- Mn3NbO6 (No. 1): r²SCAN atomic volume 11.2 Å³ per atom
- B20 PtAl (No. 198), external pressure of 2.5 GPa: DFT-LDA atomic volume 14.0 Å³ per atom
- HfSiC2 (P-4m2), +2% biaxial strain in the (001) plane: GGA-PBE atomic volume 13.6 Å³ per atom
- LuOBr (No. 59): r²SCAN+rVV10 atomic volume 22.6 Å³ per atom; vs observed: LuOBr (P4/nmm): volume = 19.73 Å³/atom (293 K, diffraction)